First-principles data

At the r2SCAN meta-GGA level, orthorhombic Al$_6$As$_5$Sb in C222, No. 21 (under 1 GPa pressure) (remark: without LO-TO splitting) shows a highest optical phonon frequency at Γ of 391 cm⁻¹. At the PET-OMAD-S (machine-learned potential) level, Cu4AgAl in C2/m (remark: without LO-TO splitting) shows a highest optical phonon frequency at Γ of 289 cm⁻¹. At the r2SCAN meta-GGA level, R-niobia in C2/m, No. 12 (remark: without LO-TO splitting) shows a highest optical phonon frequency at Γ of 825 cm⁻¹. Experimentally, it has a highest zone-centre phonon of 995 cm⁻¹ (N, 298 K). According to r2SCAN meta-GGA, trigonal SrZrAs$_2$O$_8$ in P$\bar{3}$m1, No. 164 (remark: has imaginary modes; without LO-TO splitting) has a highest optical phonon frequency at Γ of 994 cm⁻¹. At the r²SCAN+U level, monoclinic MnNa$_2$F$_5$ in P2$_1$/c, No. 14 (remark: without LO-TO splitting) shows a highest optical phonon frequency at Γ of 645 cm⁻¹. At the PET-MAD-S 1.6 (machine-learned potential) level, wolframite-type gallium orthoniobate (remark: without LO-TO splitting) shows a highest optical phonon frequency at Γ of 805 cm⁻¹. At the r2SCAN meta-GGA level, tetragonal SnHfO$_4$ in I4$_1$md, No. 109 (remark: without LO-TO splitting) shows a highest optical phonon frequency at Γ of 788 cm⁻¹. At the GGA-PBEsol level, tetragonal AlGaPd$_2$Sr in I$\bar{4}$m2, No. 119 (remark: without LO-TO splitting) shows a highest optical phonon frequency at Γ of 260 cm⁻¹. According to GGA-PBEsol, tetragonal ordered W$_{0.5}$Mo$_{2.5}$Nb in I4/mmm, No. 139 (remark: without LO-TO splitting) has a highest optical phonon frequency at Γ of 278 cm⁻¹. At the HSEsol level, hexagonal LiB (lithium monoboride) in P6$_3$/mmc, No. 194 (remark: without LO-TO splitting) shows a highest optical phonon frequency at Γ of 1414 cm⁻¹. At the r2SCAN meta-GGA level, tetragonal FeLuNO in P4/mmm, No. 123 (remark: without LO-TO splitting) shows a highest optical phonon frequency at Γ of 556 cm⁻¹. According to GGA-PBEsol, rhombohedral Ga$_3$In$_2$P$_4$Sb in R3m, No. 160 (remark: without LO-TO splitting) has a highest optical phonon frequency at Γ of 360 cm⁻¹. At the SevenNet-l3i5 (machine-learned potential) level, tetragonal Ni$_2$FeMn$_3$ in P4/mmm, No. 123 ((110) in-plane biaxial strain of -1.5%) (remark: doubtful: it relaxed to a cell whose proportions differ from the given one's by over 8%; without LO-TO splitting) shows a highest optical phonon frequency at Γ of 271 cm⁻¹. At the r2SCAN meta-GGA level, trigonal Al$_3$PSb$_2$ in P3m1, No. 156 (-1.6% [0001] uniaxial strain) (remark: without LO-TO splitting) shows a highest optical phonon frequency at Γ of 446 cm⁻¹. At the GGA-PBEsol level, orthorhombic InTiHf$_3$ in Imm2, No. 44 (remark: without LO-TO splitting) shows a highest optical phonon frequency at Γ of 211 cm⁻¹. According to optB88-vdW, rhombohedral SnRb$_4$P$_2$ in R$\bar{3}$m, No. 166 (remark: without LO-TO splitting) has a highest optical phonon frequency at Γ of 243 cm⁻¹. At the GGA-PBEsol level, tetragonal Ag$_4$ScZr$_3$ in I4mm, No. 107 (remark: without LO-TO splitting) shows a highest optical phonon frequency at Γ of 233 cm⁻¹. At the GGA-PBEsol level, tetragonal ordered Hf$_{0.5}$Ti$_{0.5}$Au in P4mm, No. 99 (-2.25% biaxial strain parallel to (001), zero out-of-plane strain) (remark: without LO-TO splitting) shows a highest optical phonon frequency at Γ of 272 cm⁻¹. According to r2SCAN meta-GGA, orthorhombic WYN$_3$ in Pmc2$_1$, No. 26 (remark: without LO-TO splitting) has a highest optical phonon frequency at Γ of 945 cm⁻¹. At the GFN1-xTB (tight binding) level, rhombohedral Al$_2$In$_2$P$_3$As in R3m, No. 160 ((0001) in-plane biaxial strain of +3%) (remark: without LO-TO splitting) shows a highest optical phonon frequency at Γ of 379 cm⁻¹. According to r2SCAN meta-GGA, tetragonal ZnMg$_6$CaO$_8$ in P4/mmm, No. 123 (remark: without LO-TO splitting) has a highest optical phonon frequency at Γ of 643 cm⁻¹. According to r²SCAN+rVV10, BaSrGeSe4 in P21/m (remark: has imaginary modes; without LO-TO splitting) has a highest optical phonon frequency at Γ of 298 cm⁻¹. According to r2SCAN meta-GGA, zinc-blende cadmium(II) telluride in F$\bar{4}$3m, No. 216 (uniaxial [110] strain of +4.5%, laterally clamped) (remark: without LO-TO splitting) has a highest optical phonon frequency at Γ of 129 cm⁻¹. As measured, unstrained CdTe (F-43m) has a highest zone-centre phonon of 141 cm⁻¹ (Raman scattering). According to HSE06 hybrid DFT, scandium orthoaluminate perovskite in Pnma, No. 62 (remark: without LO-TO splitting) has a highest optical phonon frequency at Γ of 731 cm⁻¹.